Simulation summary

At the PET-OMat-S+D3(BJ) (machine-learned potential) level, brucite MgH₂O₂ (-0.5% [112̄0] uniaxial strain) shows a cell volume per atom of 7.9 Å^3/atom. Experimentally, unstrained MgH2O2 (P-3m1) has a volume of 8.20 Å³/atom (diffraction).
At the LDA level, B20 ReSi shows a cell volume per atom of 13.3 Å^3/atom. Experiment gives it a volume of 13.61 Å³/atom (diffraction).
According to r2SCAN+rVV10, W₂O₃SBr₄ in Cm, no. 8 has a cell volume per atom of 24.9 Å^3/atom.
At the r2SCAN level, K₃BAs₂ in Immm, no. 71 shows a cell volume per atom of 31.8 Å^3/atom.